Simulation summary

When ordered SnTe$_{0.25}$Se$_{0.75}$ (space group No. 6) is calculated with vdW-DF3-opt2, the volume is 28 Å³/atom.

When Cs$_{2}$I$_{6}$LaLi (space group No. 12) is calculated with r²SCAN+rVV10, the volume is 44 Å³/atom.

When Ag$_{2}$BaBi$_{2}$ (space group No. 139) is calculated with r2SCAN meta-GGA, the volume is 30 Å³/atom.

We ran DFT (PBE) on IrSb$_{4}$U$_{3}$ (space group No. 122) and found that its volume is 26 Å³/atom.

We ran SCAN on half-Heusler LuPtSb (space group No. 216) and found that its volume is 22 Å³/atom.

We ran optB88-vdW on B2 AgMg (space group No. 221) ((110) biaxial strain, ε = +2.4%) and found that its volume is 19 Å³/atom. In experiments on unstrained AgMg (Pm-3m), the volume is 18.00 Å³/atom (diffraction).

When chalcopyrite CuGaS$_{2}$ is calculated with HSEsol, the volume is 18 Å³/atom. Measurements on it find a volume of 18.75 Å³/atom (diffraction).

When Cl$_{3}$RbSc (space group No. 194) is calculated with DFT (PBE), the volume is 29 Å³/atom.

When wurtzite GaN (space group No. 186) is calculated with DFT (PBEsol), the volume is 11 Å³/atom. In experiments on GaN (P63mc), the volume is 11.52 Å³/atom (diffraction).

When ordered Sc$_{0.5}$Al$_{0.5}$N (space group No. 156) ((0001) biaxial strain, ε = -1.5%) is calculated with PET-OMat-S (machine-learned potential), the volume is 12 Å³/atom.

When Ba2CoO4 (space group Cmcm) is calculated with r2SCAN meta-GGA, the volume is 18 Å³/atom. In the lab, Ba2CoO4 (P21/c) shows a volume of 16.64 Å³/atom (293 K, diffraction).

We ran r²SCAN+D4 on AsLaPt (space group No. 216) and found that its volume is 24 Å³/atom.

When G-phase Fe$_{16}$Nb$_{6}$Si$_{7}$ (space group No. 225) is calculated with r2SCAN meta-GGA, the volume is 13 Å³/atom.

When NaO$_{2}$Sb (space group No. 12) is calculated with r2SCAN meta-GGA, the volume is 16 Å³/atom.

When Ga$_{10}$Lu$_{5}$O$_{24}$Sc (space group No. 98) is calculated with r2SCAN meta-GGA, the volume is 11 Å³/atom.

When ordered W$_{0.5}$Mo$_{0.5}$Te$_{2}$ (space group No. 31) is calculated with PBE+D3(BJ), the volume is 24 Å³/atom.

We ran r²SCAN+rVV10 on F$_{3}$NbO (space group No. 44) and found that its volume is 13 Å³/atom.

We ran r²SCAN+rVV10 on Cs$_{2}$LiO$_{4}$V (space group No. 36) and found that its volume is 18 Å³/atom. In the lab, it shows a volume of 19.02 Å³/atom (diffraction).

We ran r²SCAN+rVV10 on CdGeLi$_{3}$ (space group No. 160) and found that its volume is 16 Å³/atom.

We ran r2SCAN meta-GGA on BaO$_{3}$Re (space group No. 194) and found that its volume is 14 Å³/atom.

We ran r2SCAN meta-GGA on Na$_{5}$PbSb (space group No. 160) and found that its volume is 27 Å³/atom.

When molybdenite (MoS$_{2}$) (space group No. 194) is calculated with r²SCAN+rVV10, the volume is 18 Å³/atom. In the lab, it shows a volume of 17.86 Å³/atom (diffraction).

We ran vdW-DF on alpha-Ca and found that its volume is 41 Å³/atom. In experiments on it, the volume is 43.34 Å³/atom (diffraction).

When ordered Zr$_{0.5}$Ti$_{0.5}$N (space group No. 187) is calculated with DFT (PBEsol), the volume is 11 Å³/atom.

When CNi$_{2}$ (space group No. 140) is calculated with DFT (PBE), the volume is 9 Å³/atom.

We ran DFT (PBEsol) on rhombohedral Al$_{4}$C$_{3}$ (space group No. 166) ((0001) biaxial strain, ε = -0.5%) and found that its volume is 11 Å³/atom. As measured, unstrained Al4C3 (R-3m) has a volume of 11.42 Å³/atom (diffraction).

When CuSi2AsP2 (space group Cc) is calculated with r²SCAN+rVV10, the volume is 19 Å³/atom.

We ran DFT (PBE) on CsCl-type MoTa (1/1 superlattice) and found that its volume is 17 Å³/atom.

We ran DFT (PBEsol) on La2AlAs3 (space group P-6m2) and found that its volume is 25 Å³/atom.

When BaN$_{2}$Sn (space group No. 122) is calculated with r2SCAN meta-GGA, the volume is 19 Å³/atom.

We ran r²SCAN+D3(BJ) on zinc-blende InSb and found that its volume is 34 Å³/atom. As measured, InSb (F-43m) has a volume of 33.98 Å³/atom (diffraction).

We ran PET-OMat-S (machine-learned potential) on ordered Ga$_{0.5}$Al$_{0.5}$P (space group No. 156) (-1% uniaxial deformation along [0001]) and found that its volume is 21 Å³/atom.